First-principles data

At the r²SCAN level, hexagonal Ba2NiSi3 (#189) shows a volume of 24.4 Å³/atom.
According to GGA-PBE, rocksalt BaS ((111) biaxial strain, ε = -0.75%) has an electron effective mass of 0.42 m_e.
At the DD-r2SCANH with spin-orbit coupling level, CsHSO4 (P1) shows a difference between the lowest direct and fundamental band gaps (E_dir − Eg) in DD-r2SCANH of 0.18 eV.
According to r2SCAN+rVV10, monoclinic GaAlTe2 (#8) has a volume of 31.0 Å³/atom.
According to r²SCAN, alpha-WSi2 has a magnetic moment of 0.00 Bohr magnetons per atom.
According to GGA-PBE, monoclinic RbFeTe2 (#15) (+1.5% (100) biaxial strain, out-of-plane dimension fixed) has a maximum local spin moment of 2.971 Bohr magnetons, a strain energy Es of 1.496 meV atom⁻¹ and a mean in-plane stress σ∥ (positive = tensile) of 0.471 GPa.
At the GGA-PBEsol level, cubic Mo3Ag (#221) shows a lowest optical phonon frequency at Γ (imaginary shown as negative) of 155.9 cm-1, an EPC constant λ of 0.500 and an electronic MFP λe (T = 300 K) of 6.900 nm.
According to GGA-PBE, a (100) slab of tetragonal Mg2CaSn2S5 (#139) (thickness t = 8.0 Å) has a surface electron affinity (EA) of 3.24 eV.
According to r2SCAN+U, triclinic LiMn2FeF8 (#2) has a maximum local moment m_max of 4.23 Bohr magnetons, a magnetic polarization J of 0.44 T and an energy of the lowest non-ferromagnetic order relative to the ferromagnetic state of -50 meV per magnetic atom.
According to LDA, trigonal BiPdTe (#164) has a mass density of 10.04 g/cm^3 and a density of states at the Fermi level of 0.43 per eV per atom. In experiments on BiPdTe (michenerite, P213), the density is 10 g/cm³ (calculated from X-ray cell).
According to r²SCAN, monoclinic LiBi2FeS5 (#10) has a mass density of 4.91 g/cm^3, a decomposition energy ΔEd (compound minus competing phases) of 31 meV atom⁻¹ and an energy of cohesion of 3.46 eV per atom.
According to GGA-PBEsol, trigonal HfMoN (#156) has a lowest optical phonon frequency at Γ (imaginary shown as negative) of 138.5 cm-1.
According to anisotropic Eliashberg theory in r2SCAN, orthorhombic Ti2Cu2SiP (#26) has a Tc (anisotropic Eliashberg, r2SCAN) of 0.0 K.
At the r²SCAN level, tetragonal Lu3S4 (#139) shows a formation energy per atom of -2.25 eV per atom.
At the PBEsol, at 300 K with vibrations level, orthorhombic TaPtSi (#62) shows a vibrationally corrected PBEsol equilibrium volume at 300 K of 15.04 Å³/atom.
At the GGA-PBE level, rocksalt NaF ([110] axis strained uniaxially by -1%) shows an electron effective mass of 0.56 m_e.
At the r2SCAN+rVV10 level, monoclinic V2Mo2O11 (#12) shows a formation energy per atom of -2.25 eV per atom.
According to PET-MAD-S 1.6+D3(BJ) (machine-learned potential), a sheet of InSbSeTe2 (R3m) (1 layer) has a cleavage energy Ecl of 0.38 J/m^2.
At the GGA-PBE level, a (010) slab of monoclinic TiMoAl6 (#12) (thickness t = 3.8 Å) shows a γ_surf of 1.85 J/m^2.
At the r²SCAN level, rhombohedral HgBr2 (#166) shows a theoretical direct gap Eg^dir of 2.86 eV. As measured, HgBr2 (Cmc21) has a band gap of 3.5 eV (end member of Hg(BrxI1-x)2).
At the r2SCAN+U level, Cu2Ni2PdF10 (P21/c) shows a theoretical band gap Eg of 1.01 eV.
According to rSCAN, cubic HfPtSi (#216) has a lowest optical phonon frequency at Γ (imaginary shown as negative) of 182.9 cm-1.
At the r2SCAN+U level, monoclinic CoMnF6 (#5) shows a maximum local moment m_max of 3.24 Bohr magnetons and an energy of the lowest non-ferromagnetic order relative to the ferromagnetic state of -84 meV per magnetic atom.
According to r²SCAN, delafossite AgTaN2 has a volume of 13.4 Å³/atom.
According to HSEsol, 2H-PbI2 has a theoretical direct gap Eg^dir of 2.90 eV, a mass density of 5.97 g/cm^3 and a decomposition energy ΔEd (compound minus competing phases) of -697 meV atom⁻¹. Experiment gives it a band gap of 2.55 eV (a direct gap, at about 4 K, from the exciton series) and a density of 6.16 g/cm³ (2H).
At the r²SCAN level, orthorhombic Rb2GaB5O10·4H2O (#20) shows a theoretical direct gap Eg^dir of 5.72 eV.
At the GGA-PBEsol level, orthorhombic Ba2Bi2Sb (#44) shows a logarithmically averaged phonon energy ħω_log of 6.2 meV, a London penetration depth λL in the clean limit of 79 nm, a clean-limit coherence length of 78 nm, a superconducting gap anisotropy on the Fermi surface of 65 % and an electron–phonon coupling constant times mean square phonon energy of 58 meV².
According to r²SCAN, rhombohedral ScAlO3 (#160) (temperature: 300) has a κL along the highest-κ direction at 300 K (r2SCAN, BTE) of 22.68 W m⁻¹ K⁻¹, a lattice thermal conductivity along the least conductive direction at 300 K (BTE, r2SCAN) of 18.32 W m⁻¹ K⁻¹, a κph anisotropy ratio (max/min, 300 K, r2SCAN-BTE) of 1.24, a lattice contribution to the thermal conductivity at 300 K (directional average, single isotope per element, r2SCAN + BTE) of 21.24 W m⁻¹ K⁻¹, a r2SCAN BTE mode-averaged phonon linewidth normalized by frequency at 300 K of 1.5 % and an off-diagonal share of the lattice thermal conductivity at 300 K from r2SCAN Boltzmann transport of 1 %.
At the GGA-PBE level, trigonal K4Cl (#164) shows a formation energy per atom of -0.76 eV per atom.
According to HSEsol, PbHgIn2Se4 (I222) has a formation energy per atom of -0.41 eV per atom.
At the GGA-PBE level, monoclinic Cd3Zn5S5Se3 (#8) shows a smallest first-neighbour distance of cadmium of 2.541 angstrom and a largest Cd–ligand distance in the first coordination shell of 2.643 angstrom.
At the r²SCAN level, Li3BO3 (P63/m) shows a mass density of 1.79 g/cm^3 and an energy of cohesion of 5.18 eV per atom.